First-principles data

DFT-r2SCAN run on GaAl₂As₃ [Cc] finished: bulk elastic modulus = 75 GPa
DFT-r2SCAN run on La₈IrPd₂ [C2/m] finished: total magnetic moment per atom = 0.1 Bohr magnetons per atom
r2SCAN+rVV10 run on 2H-molybdenum(IV) selenide [P6₃/mmc], T = 600 K finished: lattice component of thermal conductivity (κ_l) = 16 W/(m·K), κ_L (isotopically pure) = 17 W/(m·K), κ_lat (grain size 100 nm) = 9.2 W/(m·K), phononic thermal diffusivity = 8.2 mm²/s, volumetric specific heat at constant volume = 1.94 MJ/(m³ K), heat-capacity-weighted anharmonic linewidth-to-frequency ratio in percent = 0.72
DFT-PBEsol run on Li₆PO₅Br [F4̄3m] (remark: doubtful) finished: directionally averaged hole effective mass (harmonic mean) = 2.406 m_e
DFT-r2SCAN run on caesium calcium iodide [Cmcm] finished: conduction-band effective mass = 0.66 m_e
DFT-r2SCAN run on La₂Pt₄AlGe₃ [P4̄m2] finished: Al quadrupolar coupling constant C_Q (absolute value) = 5.33 MHz, highest zero-field quadrupole resonance frequency of the Al nuclei = 1.60 MHz
r2SCAN+U run on Sc₃WO₇ [C222₁] finished: formation energy relative to the convex hull = 76 meV/atom, ρ = 5.69 g/cc
r2SCAN+rVV10 shifted to the HSE06 gap run on C₁₄H₁₀FN₃O [P1̄] finished: calculated absorption edge offset above E_g = 0.03 eV, direct absorption onset at α = 10 μm⁻¹ = 2.53 eV, direct optical absorption coefficient α at λ = 589 nm = 0.00 per μm, ideal solar cell efficiency for a 0.5 μm thick absorber with direct absorption only = 12.2 %
HSE06+D3 run on C₁₀H₁₀O₄S₂ [P1̄], at a pressure of 8 GPa finished: cell volume per atom = 8 Å^3/atom; vs experimental value: C10H10O4S2 (P-1) at ambient pressure: volume 10.29 Å³/atom (296 K, diffraction)
r2SCAN with HSE06 band edges run on HfSn/AlGaAs₂ (110) interface (remark: this method failed its lab check) finished: n-type barrier height = 0.83 eV, p-type barrier height = 0.90 eV
r2SCAN+rVV10 run on iron thioindate [I4̄2m] finished: average net Bader charge per Fe atom = 1.07 e, average net Bader charge per In atom = 1.32 e, average net Bader charge per S atom = -0.93 e
DFT-r2SCAN run on Ta4N5 [I4/m] finished: shear modulus of elasticity = 183 GPa, Young's modulus = 460 GPa
r2SCAN and r2SCAN+rVV10 run on BaSrMgBi₂ [Cmc2₁] finished: maximum Pockels coefficient r_max = 2.08 pm/V, largest product of the cubed refractive index and the Pockels coefficient = 67.8 pm/V, largest n³r divided by the dielectric constant along the field = 3.83 pm/V
DFT-HSE06 run on AgZn₄Al₂ [C2/m] finished: calculated energy gap = 0.0 eV
r2SCAN+rVV10 shifted to the HSE06 gap run on C₅H₆ClN₃O [Pnma] finished: direct absorption onset at α = 1 μm⁻¹ = 5.39 eV, calculated absorption edge offset above E_g = 0.17 eV, direct absorption onset at α = 10 μm⁻¹ = 5.74 eV, direct optical absorption coefficient α at λ = 589 nm = 0.00 per μm, ideal solar cell efficiency for a 0.5 μm thick absorber with direct absorption only = 0.0 %
rVV10 run on Zn₂MoO₄(TeO₃) [P2₁] finished: cell volume per atom = 15 Å^3/atom; vs experimental value: volume 14.14 Å³/atom (293 K, diffraction)
r2SCAN+rVV10 run on Ti₆W₇S₂₆ [Cm], ISPIN = 1 finished: ρ = 5.50 g/cc, crystal binding energy relative to isolated atoms = 5.46 eV per atom, D(E_F) = 0.157 per eV per atom
PET-OMat-S (machine-learned potential) run on CsKCa2Sb2 [P4mm] finished: polycrystalline shear modulus in the Voigt-Reuss-Hill approximation = 8.12 GPa, Hill-averaged Young's modulus = 21.12 GPa, elastic stiffness coefficient c11 = 35.21 GPa, elastic stiffness coefficient c12 = 5.63 GPa, elastic stiffness coefficient c13 = 12.54 GPa, elastic stiffness coefficient c33 = 27.16 GPa
DFT-r2SCAN run on dicalcium ruthenate [Pbca] finished: C11 = 150 GPa, C12 = 123 GPa, C13 = 108 GPa, C22 = 185 GPa, C23 = 118 GPa, C33 = 235 GPa
r2SCAN with HSE06 band edges run on Cu on GaSb(001) (remark: this method failed a lab check: a barrier's change between two contacts on one III–V crystal; this method failed a lab check: a barrier's change between two nitrides or other such compounds on Si or Ge) finished: n-type barrier height = 0.373 eV, p-type barrier height = 0.165 eV; vs experimental value: Cu on GaSb: Schottky barrier for electrons 0.47 eV (300 K, n-type, highest reported value)
r2SCAN+U shifted to the HSE06 gap run on Ni₂GaO₂(BO₃) ludwigite finished: direct absorption onset at α = 1 μm⁻¹ = 5.14 eV, calculated absorption edge offset above E_g = 0.45 eV, direct absorption onset at α = 10 μm⁻¹ = 5.62 eV, direct optical absorption coefficient α at λ = 589 nm = 0.00 per μm, ideal solar cell efficiency for a 0.5 μm thick absorber with direct absorption only = 0.0 %
DFT-r2SCAN run on C₁₄H₁₆N₁₀O₈S₂ [P1̄] finished: r2SCAN E_g w/o SOC = 2.16 eV
DFT-r2SCAN run on Ti₅GeSi₂ [Cmcm] finished: cell volume per atom = 16 Å^3/atom
DFT-r2SCAN run on YAg₈Zn₄ [I4/mmm] finished: free-carrier plasma energy without interband screening = 5.88 eV, ħω of the lowest plasmon = 7.60 eV, localised surface plasmon Q factor (−ε_1/ε_2) for 633 nm light = 1.6, opaque-surface solar absorptance α_sol = 22 %, luminous transmittance of a 10 nm thick film = 35 %, spectral width of the indefinite-permittivity range = 0.00 eV